Ti2TaB4 (Immm) by r²SCAN → plasma frequency 4.15 eV, rms Fermi velocity 4.84 ×10⁵ m/s, resistivity times mean free path 14.7 ×10⁻¹⁶ Ω m², lowest plasma frequency 3.67 eV, highest plasma frequency 4.88 eV, resistivity times mean free path along best axis 10.8 ×10⁻¹⁶ Ω m²
BaGd₂ZnO₅ (Pnma) by r²SCAN → hole mass (along b) 0.63 m_e, hole mass (along a) 1.0 m_e, hole mass (along c) 12 m_e
Mg₂Mn₂Ta₂O₉ (P3̄c1) by r2SCAN+U → volume 11 Å³ per atom
TmAuGe (P6₃mc), negative charge carriers (e⁻) by r2SCAN+SOC (remark: The undoped crystal's own electrons and holes change the coefficient by 10 μV/K or more up to 10²¹ per cm³ at 300 K, up to 10²¹ at 600 K and up to 10²¹ at 900 K, and the second set's often at heavier doping and lower temperature too. Those values hang on the overlap, and on giving electrons and holes the same relaxation time. r2SCAN can close a real gap) → highest power factor over relaxation time (300 K) 25 ×10¹⁰ W/(m K² s), highest power factor over relaxation time (600 K) 47 ×10¹⁰ W/(m K² s), highest power factor over relaxation time (900 K) 50 ×10¹⁰ W/(m K² s)
PbMgHgF6 (P-31c) by r²SCAN → electron density of states mass 0.89 m_e, effective density of conduction states at 300 K 2.1e+19 per cm³, distance to the next conduction band 0.33 eV, hole mass 1.5 m_e, hole density of states mass 2.3 m_e, effective density of valence states at 300 K 9e+19 per cm³
SrNb₆O₁₆ (Amm2), hole carriers by r2SCAN+SOC → Seebeck coefficient at 900 K (doping 1e+18 per cm³) 773 μV/K, Seebeck coefficient at 900 K (doping 1e+19 per cm³) 575 μV/K, Seebeck coefficient at 900 K (doping 1e+20 per cm³) 377 μV/K, Seebeck coefficient at 900 K (doping 1e+21 per cm³) 188 μV/K
BiTa₃O₉ (P2₁/m), negative charge carriers (e⁻) by r2SCAN+SOC → Seebeck coefficient at 300 K (doping 1e+18 per cm³) -636 μV/K, Seebeck coefficient at 300 K (doping 1e+19 per cm³) -439 μV/K, Seebeck coefficient at 300 K (doping 1e+20 per cm³) -254 μV/K, Seebeck coefficient at 300 K (doping 1e+21 per cm³) -111 μV/K
Cr₅Se₆S₂ (P3̄m1) by r2SCAN, for the best-conducting or the mean polarisation (remark: above a zero of ε1 at 0.73 eV that is too damped to count) → energy of the lowest plasmon for the best-conducting or the mean polarisation 20.38 eV
K₂CaMgAs₂ (P4̄m2) by r2SCAN+rVV10 shifted to the HSE06 gap → refractive index at long wavelengths 2.47, electronic permittivity 6.08, refractive index at 589 nm 2.86, birefringence at long wavelengths 0.045, birefringence at 589 nm 0.134, onset of direct absorption at 1 per μm 2.08 eV
Tl₂BaPtO₄ (I4̄m2) by r²SCAN → density 9.439 g/cm³, mean distance to the nearest neighbour 2.252 Å, lattice constant a 6.400 Å, lattice constant c 6.916 Å, mean distance from the Tl site to its first shell of neighbours 2.773 Å
rutile VO₂ by PBEsol → volume 10 Å³ per atom [experiment: volume 9.77 Å³/atom (diffraction)]
Ti₂CuGe₄ (Cmcm), (151) slab by r²SCAN → surface energy 1.4 J/m²
GdBiTe₃ (R3m) by Boltzmann equation in r2SCAN+rVV10 → mean width of the phonons, as a share of their frequency, at 300 K by the Boltzmann equation in r2SCAN 1.55 %
K₂Na₄Be₂O₅ (P4₂/mnm), K vacancy by DD-RSH-CAM (remark: further charges may be stable) → transition level above valence band (0/-1) 2.36 eV, transition level below conduction band (0/-1) 4.26 eV
Al₄Ge₄Te₃S (Pm) by PET-OMat-S+D3(BJ) (machine-learned potential) → bulk modulus 26 GPa
Ac2Au3Al4Ge (P-4m2) by r²SCAN → interband ε2 (3 eV) 16, interband ε2 (5 eV) 6.2